In the lab, unstrained InP (F-43m) shows a volume of 25.03 Å³/atom (diffraction). cubic indium(III) phosphide (space group F-43m, no. 216) (-0.75% isotropic strain within the (001) plane) was studied in Vashishta (force field), where its volume equals 25.1 Å³/atom.
WLiRbO4 (space group I-4, no. 82) was studied in DFT-HSE06, where its volume equals 19.2 Å³/atom.
LiNiP (space group P4/nmm) was studied in DFT-r2SCAN, where its volume equals 13.2 Å³/atom.
Within optB88-vdW, HfSiC2 (space group P3m1, no. 156) (+0.8% isotropic strain within the (0001) plane) is found to have a volume of 13.3 Å³/atom.
CsMnF6 (space group Pa-3) was studied in r²SCAN+U, where its volume equals 17.3 Å³/atom.
Within DFT-HSE06, Zn2Sb3I (space group C2/c) is found to have a volume of 30.1 Å³/atom.
Within DFT-r2SCAN, CaBe2Ge2-type Ni2ThP2 is found to have a volume of 15.1 Å³/atom.
Bi2SnGa2 (space group R-3m, no. 166) was studied in DFT-r2SCAN, where its volume equals 32.9 Å³/atom.
AlCo2W (space group P4/mmm, no. 123) was studied in DFT-PBEsol, where its volume equals 11.9 Å³/atom.
AlFeLiF6 (space group C2, no. 5) was studied in r²SCAN+U, where its volume equals 10.3 Å³/atom.
Experimentally, BiBr (C2/m) has a volume of 33.90 Å³/atom (diffraction). bismuth monobromide (space group Cmcm, no. 63) was studied in r²SCAN+rVV10, where its volume equals 35.3 Å³/atom.
MgBaSbF (space group P4/nmm, no. 129) was studied in r²SCAN+rVV10, where its volume equals 25.6 Å³/atom.